Computed values

V2CrGa (P4_2/mmc, tetragonal) | HSE06 hybrid DFT | calculated band gap 0.00 eV
YHBrI (P63mc), +2% uniaxial strain along [0001], other dimensions held | HSE06+D3 | calculated band gap 4.10 eV
fcc yttrium(III) hydride | HSE06 hybrid DFT | calculated band gap 0.00 eV [experiment: YH3 (P-3c1): band gap 2.45 eV]
InPbO3 (P-31m, trigonal) | WC | calculated band gap 0.00 eV
Li2Ga2GeS6 (Fdd2, orthorhombic) | DD-r2SCANH with spin-orbit coupling | calculated band gap 4.42 eV [experiment: band gap 3.51 eV (orthorhombic, 300 K)]
Na2CaOsO6 (P21/c) | HSE06 hybrid DFT | calculated band gap 2.22 eV
Zn17W18TcN36 (Cm, monoclinic) | HSE06 hybrid DFT | calculated band gap 0.96 eV
YBi2O4Cl (P4/mmm) | HSE06 hybrid DFT | calculated band gap 2.40 eV [experiment: band gap 2.5 eV (powder, diffuse reflectance)]